chalcopyrite CuInSe2 (space group I-42d) by PET-OMAD-S (machine-learned potential) => VRH shear modulus G 19.99 GPa, polycrystalline Young's modulus (Hill) 53.98 GPa, second-order elastic constant C11 74.32 GPa, second-order elastic constant C12 51.98 GPa, second-order elastic constant C13 53.19 GPa, second-order elastic constant C33 76.36 GPa; vs experiment: shear modulus 21.81 GPa (polycrystal, 295 K, from pulse-echo speeds of sound), Young's modulus 68.8 GPa (chalcopyrite, ultrasound)
CdHgZnTe3 (space group P3m1) by DFT (PBEsol) => VRH shear modulus G 16.18 GPa, polycrystalline Young's modulus (Hill) 43.20 GPa, second-order elastic constant C11 67.75 GPa, second-order elastic constant C12 31.98 GPa, second-order elastic constant C13 29.28 GPa, second-order elastic constant C33 77.13 GPa
Co2HfSi2 (space group I4/mmm) by PET-OMAD-S (machine-learned potential) => VRH shear modulus G 103.2 GPa, polycrystalline Young's modulus (Hill) 262.0 GPa, Poisson's ratio (Voigt–Reuss–Hill average) 0.269, vL (polycrystal) 6.015 km/s, transverse wave speed cT in a polycrystalline solid 3.383 km/s, Debye temperature ΘD from the average sound velocity 476.9 K
B2 AuMg (space group Pm-3m) by PET-OMAD-S (machine-learned potential) => VRH shear modulus G 31.74 GPa, polycrystalline Young's modulus (Hill) 84.75 GPa, second-order elastic constant C11 104.0 GPa, second-order elastic constant C12 76.35 GPa, second-order elastic constant C44 54.80 GPa, Poisson's ratio (Voigt–Reuss–Hill average) 0.335
LiRuIn2 (space group Fm-3m) by PET-OMAD-S (machine-learned potential) => VRH shear modulus G 43.12 GPa, polycrystalline Young's modulus (Hill) 113.7 GPa, second-order elastic constant C11 130.4 GPa, second-order elastic constant C12 90.80 GPa, second-order elastic constant C44 72.10 GPa, Poisson's ratio (Voigt–Reuss–Hill average) 0.318
ZnO (space group F-43m) by DFT (PBEsol) => VRH shear modulus G 38.82 GPa, polycrystalline Young's modulus (Hill) 107.0 GPa, second-order elastic constant C11 171.9 GPa, second-order elastic constant C12 134.4 GPa, second-order elastic constant C44 62.93 GPa; vs experiment: ZnO (P63mc): shear modulus 45.5 GPa (298 K, isotropic average from single-crystal elastic constants), Young's modulus 123.5 GPa (ceramic, pore-free)
Zn2STe (space group R3m) by PET-OMAD-S (machine-learned potential) => VRH shear modulus G 25.29 GPa, polycrystalline Young's modulus (Hill) 66.26 GPa, second-order elastic constant C11 100.1 GPa, second-order elastic constant C12 38.35 GPa, second-order elastic constant C13 34.51 GPa, second-order elastic constant C33 107.8 GPa
BaHgO2 (space group R-3m), biaxially strained by -1.5% in the (0001) plane by DFT (PBEsol) => VRH shear modulus G 11.20 GPa, polycrystalline Young's modulus (Hill) 31.51 GPa, second-order elastic constant C11 65.74 GPa, second-order elastic constant C12 34.74 GPa, second-order elastic constant C13 49.86 GPa
beta-Li3Sb, 1.5 GPa by DFT (PBEsol) => VRH shear modulus G 31.12 GPa, polycrystalline Young's modulus (Hill) 73.96 GPa, second-order elastic constant C11 56.51 GPa, second-order elastic constant C12 31.09 GPa, second-order elastic constant C44 55.78 GPa
tetragonal GeO2, biaxially strained by +1% in the (001) plane by DFT (PBEsol) => VRH shear modulus G 127.1 GPa, polycrystalline Young's modulus (Hill) 316.9 GPa, second-order elastic constant C11 262.9 GPa, second-order elastic constant C12 143.5 GPa, second-order elastic constant C13 155.8 GPa; vs experiment: unstrained GeO2 (P42/mnm): C12 188.2 GPa (single crystal, ultrasonics); unstrained GeO2 (rutile structure, P42/mnm): shear modulus 150.8 GPa (298 K, isotropic average), C11 337.2 GPa (298 K), C13 187.4 GPa (298 K); unstrained GeO2 (tetragonal, P42/mnm): Young's modulus 378 GPa
YNi2Si2 (space group I4/mmm) by PET-OMAD-S (machine-learned potential) => VRH shear modulus G 67.97 GPa, polycrystalline Young's modulus (Hill) 175.1 GPa, second-order elastic constant C11 230.4 GPa, second-order elastic constant C12 67.64 GPa, second-order elastic constant C13 106.9 GPa, second-order elastic constant C33 216.3 GPa
Rb3NaBr4 (space group Pm-3m) by PET-OMAD-S (machine-learned potential) => VRH shear modulus G 7.77 GPa, polycrystalline Young's modulus (Hill) 19.94 GPa, Γ-point frequency of the computational cell's topmost phonon branch 106.0 cm^-1, Poisson's ratio (Voigt–Reuss–Hill average) 0.282, vL (polycrystal) 2.777 km/s, transverse wave speed cT in a polycrystalline solid 1.530 km/s
GaAs by r2SCAN meta-GGA => VRH shear modulus G 45.60 GPa, polycrystalline Young's modulus (Hill) 113.0 GPa, second-order elastic constant C11 115.3 GPa, second-order elastic constant C12 50.73 GPa, second-order elastic constant C44 57.46 GPa; vs experiment: shear modulus 47 GPa (polycrystal, 298 K), Young's modulus 117 GPa, C11 118.8 GPa (single crystal, 293 K, ultrasonic), C12 53.8 GPa (zincblende, 300 K, recommended value), C44 59.4 GPa (zincblende, single crystal, pure)
Zr3NbC4 (space group Pm-3m) by DFT (PBEsol) => VRH shear modulus G 186.7 GPa, polycrystalline Young's modulus (Hill) 450.9 GPa, Γ-point frequency of the computational cell's topmost phonon branch 562.0 cm^-1, formation energy referenced to the Fm-3m phases of ZrC and NbC -0.508 meV/atom, Poisson's ratio (Voigt–Reuss–Hill average) 0.207, vL (polycrystal) 8.484 km/s
CdZn4S4Te (space group R3m) by Stillinger-Weber (force field) => VRH shear modulus G 37.53 GPa, polycrystalline Young's modulus (Hill) 99.69 GPa, second-order elastic constant C11 170.3 GPa, second-order elastic constant C12 80.18 GPa, second-order elastic constant C13 62.03 GPa, second-order elastic constant C33 132.9 GPa
HgZnS2 (space group P3m1) by Stillinger-Weber (force field) => VRH shear modulus G 28.08 GPa, polycrystalline Young's modulus (Hill) 76.04 GPa, second-order elastic constant C11 130.3 GPa, second-order elastic constant C12 67.35 GPa, second-order elastic constant C13 63.89 GPa, second-order elastic constant C33 130.0 GPa
AlSb (space group F-43m), at 2 GPa by PET-OMAD-S (machine-learned potential) => VRH shear modulus G 29.94 GPa, polycrystalline Young's modulus (Hill) 77.14 GPa, second-order elastic constant C11 87.33 GPa, second-order elastic constant C12 47.50 GPa, second-order elastic constant C44 39.34 GPa, Poisson's ratio (Voigt–Reuss–Hill average) 0.288; vs experiment: AlSb (F-43m) at ambient pressure: shear modulus 31.9 GPa, Young's modulus 83 GPa (polycrystal, 298 K), C12 44.2 GPa (300 K); AlSb (ZnS type, F-43m) at ambient pressure: C11 89.4 GPa (single crystal, adiabatic); AlSb (sphalerite, F-43m) at ambient pressure: C44 41.55 GPa (300 K, ultrasonic wave propagation); AlSb (zincblende, F-43m) at ambient pressure: Poisson's ratio 0.33
Al2SbP (space group P-4m2) by DFT (PBEsol) => VRH shear modulus G 35.66 GPa, polycrystalline Young's modulus (Hill) 90.94 GPa, Γ-point frequency of the computational cell's topmost phonon branch 383.3 cm^-1, formation energy referenced to the F-43m phases of AlSb and AlP 70.39 meV/atom, Poisson's ratio (Voigt–Reuss–Hill average) 0.275, vL (polycrystal) 5.735 km/s
Pb3STe2 (space group P-3m1) by PET-OMAD-S (machine-learned potential) => VRH shear modulus G 19.15 GPa, polycrystalline Young's modulus (Hill) 50.35 GPa, second-order elastic constant C11 71.16 GPa, second-order elastic constant C12 24.39 GPa, second-order elastic constant C13 40.18 GPa, second-order elastic constant C33 55.46 GPa
LaAgSb2 (space group P4/nmm) by PET-OMAD-S (machine-learned potential) => VRH shear modulus G 28.71 GPa, polycrystalline Young's modulus (Hill) 75.29 GPa, second-order elastic constant C11 108.9 GPa, second-order elastic constant C12 58.18 GPa, second-order elastic constant C13 44.68 GPa, second-order elastic constant C33 90.93 GPa
CaZn5 (space group P6/mmm) by PET-OMAD-S (machine-learned potential) => VRH shear modulus G 40.22 GPa, polycrystalline Young's modulus (Hill) 101.3 GPa, second-order elastic constant C11 111.3 GPa, second-order elastic constant C12 44.03 GPa, second-order elastic constant C13 44.18 GPa, second-order elastic constant C33 148.8 GPa
CsRbSe3 (space group Cmc21) by MACE-MPA-0 (machine-learned potential) => VRH shear modulus G 4.33 GPa, polycrystalline Young's modulus (Hill) 11.43 GPa, Γ-point frequency of the computational cell's topmost phonon branch 232.3 cm^-1, formation energy referenced to the Cmc21 phases of Rb2Se3 and Cs2Se3 7.183 meV/atom, Poisson's ratio (Voigt–Reuss–Hill average) 0.321, vL (polycrystal) 2.059 km/s
ScInN2 (space group P3m1), biaxially strained by +1.2% in the (0001) plane by DFT (PBEsol) => VRH shear modulus G 45.27 GPa, polycrystalline Young's modulus (Hill) 121.5 GPa, second-order elastic constant C11 219.6 GPa, second-order elastic constant C12 120.1 GPa, second-order elastic constant C13 104.9 GPa
Sc2AlGaP4 (space group P3m1) by MACE-MPA-0 (machine-learned potential) => VRH shear modulus G 20.95 GPa, polycrystalline Young's modulus (Hill) 56.89 GPa, second-order elastic constant C11 101.0 GPa, second-order elastic constant C12 44.21 GPa, second-order elastic constant C13 51.25 GPa, second-order elastic constant C33 105.1 GPa
CaF2 (space group Fm-3m), at 4 GPa by DFT (PBE) => VRH shear modulus G 42.28 GPa, polycrystalline Young's modulus (Hill) 110.6 GPa, second-order elastic constant C11 175.0 GPa, second-order elastic constant C12 56.35 GPa, second-order elastic constant C44 33.62 GPa; vs experiment: CaF2 (Fm-3m): C12 44.5 GPa (at room temperature, on a single crystal); CaF2 (Fm-3m) at ambient pressure: Young's modulus 110 GPa (295.5 K, Hill average of single-crystal constants), C11 163.57 GPa (single crystal); CaF2 (cubic, Fm-3m) at ambient pressure: shear modulus 42 GPa (293 K, polycrystal average from single-crystal data), C44 34.7 GPa (single crystal, 298 K)
NaNO2 (space group Imm2) by DFT (PBEsol) => VRH shear modulus G 11.73 GPa, polycrystalline Young's modulus (Hill) 30.70 GPa, Poisson's ratio (Voigt–Reuss–Hill average) 0.309, vL (polycrystal) 4.428 km/s, transverse wave speed cT in a polycrystalline solid 2.327 km/s
CuRu3 (space group P4/mmm) by SevenNet-l3i5 (machine-learned potential) => VRH shear modulus G 89.15 GPa, polycrystalline Young's modulus (Hill) 242.7 GPa, second-order elastic constant C11 459.2 GPa, second-order elastic constant C12 217.1 GPa, second-order elastic constant C13 251.2 GPa, second-order elastic constant C33 308.3 GPa
Cs2IBr (space group P4/mmm) by PET-OMat-S (machine-learned potential) => VRH shear modulus G 4.26 GPa, polycrystalline Young's modulus (Hill) 10.99 GPa, formation energy referenced to the Fm-3m phases of CsI and CsBr 13.31 meV/atom, Poisson's ratio (Voigt–Reuss–Hill average) 0.291, vL (polycrystal) 2.031 km/s, transverse wave speed cT in a polycrystalline solid 1.102 km/s
Heusler TiAu2In by PET-OMAD-S (machine-learned potential) => VRH shear modulus G 22.95 GPa, polycrystalline Young's modulus (Hill) 65.11 GPa, second-order elastic constant C11 139.7 GPa, second-order elastic constant C12 130.1 GPa, second-order elastic constant C44 55.68 GPa, Poisson's ratio (Voigt–Reuss–Hill average) 0.419
Cs3KBr4 (space group Pm-3m) by PET-OMAD-S (machine-learned potential) => VRH shear modulus G 5.94 GPa, polycrystalline Young's modulus (Hill) 15.43 GPa, Γ-point frequency of the computational cell's topmost phonon branch 85.45 cm^-1, formation energy referenced to the Fm-3m phases of KBr and CsBr 20.07 meV/atom, Poisson's ratio (Voigt–Reuss–Hill average) 0.299, vL (polycrystal) 2.413 km/s
YCuAs2 (space group P4/nmm) by PET-OMAD-S (machine-learned potential) => VRH shear modulus G 41.85 GPa, polycrystalline Young's modulus (Hill) 109.3 GPa, second-order elastic constant C11 171.7 GPa, second-order elastic constant C12 62.90 GPa, second-order elastic constant C13 60.38 GPa, second-order elastic constant C33 140.0 GPa
KScO2 (space group R-3m) by PET-OMAD-S (machine-learned potential) => VRH shear modulus G 63.94 GPa, polycrystalline Young's modulus (Hill) 158.7 GPa, second-order elastic constant C11 220.8 GPa, second-order elastic constant C12 62.23 GPa, second-order elastic constant C13 40.32 GPa, second-order elastic constant C33 194.7 GPa